DFT results

## monoclinic Ba2Ca3Si2N6 (#12)
an estimate of Ce³⁺'s light (PBEsol ΔSCF and a learned potential's force constants, scaled to measurement) results
estimated Ce³⁺ 5d–4f photoluminescence (PL) energy: 1.51 eV

## Gd3Al5O12 (Ia-3d)
an estimate of Ce³⁺'s light (PBEsol ΔSCF and a learned potential's force constants, scaled to measurement) results
estimated Ce³⁺ 5d–4f photoluminescence (PL) energy: 2.33 eV

## orthorhombic Sr2LaAlO5 (#69)
an estimate of Ce³⁺'s light (PBEsol ΔSCF and a learned potential's force constants, scaled to measurement) results
estimated Ce³⁺ 5d–4f photoluminescence (PL) energy: 2.28 eV

## LiCaMgSiN3 (C2/m)
an estimate of Ce³⁺'s light (PBEsol ΔSCF and a learned potential's force constants, scaled to measurement) results
estimated Ce³⁺ 5d–4f photoluminescence (PL) energy: 2.13 eV

## monoclinic K3GdI6 (#5)
an estimate of Ce³⁺'s light (PBEsol ΔSCF and a learned potential's force constants, scaled to measurement) results
estimated Ce³⁺ 5d–4f photoluminescence (PL) energy: 3.24 eV

## Ca10Ac5P4NI20 (P1), site: Ac5
an estimate of Ce³⁺'s light (PBEsol ΔSCF and a learned potential's force constants, scaled to measurement) results
estimated Ce³⁺ 5d–4f photoluminescence (PL) energy: 2.21 eV

## Lu2SCl4 (P-1)
an estimate of Ce³⁺'s light (r²SCAN+U ΔSCF and a learned potential's force constants, scaled to measurement) results
estimated Ce³⁺ 5d–4f photoluminescence (PL) energy: 3.03 eV